C22H22Cl2S2 [P-1] / r2SCAN+rVV10 / bulk modulus K 13 GPa
Sn4AsTeSe2 [P2/m] / r2SCAN+rVV10 / bulk modulus K 57 GPa
PbNiO3 [R3c] / r2SCAN+U / bulk modulus K 151 GPa
HfZrC [C2/m] / r²SCAN / bulk modulus K 130 GPa
HfRhPtAu [I-4m2] / r²SCAN / bulk modulus K 216 GPa
Ca₂IrRhAl [Imm2] / GGA-PBEsol / bulk modulus K 92 GPa
Sc₃Pt₂Mg [P4/mmm] / MACE-MPA-0 (machine-learned potential) / bulk modulus K 70 GPa
Nb₃Mo₃Al₂ [R32] / r²SCAN / bulk modulus K 199 GPa
zinc-blende ZnSe [F-43m] / rVV10 / bulk modulus K 57 GPa; vs observed: bulk modulus 62.4 GPa
zinc-blende ZnO / r²SCAN / bulk modulus K 150 GPa; vs observed: ZnO (wurtzite, P63mc): bulk modulus 142.4 GPa
CaCu₆As₂ [P4/mmm] / r²SCAN / bulk modulus K 83 GPa
Ba₃GeN [C2/m] / r2SCAN+rVV10 / bulk modulus K 26 GPa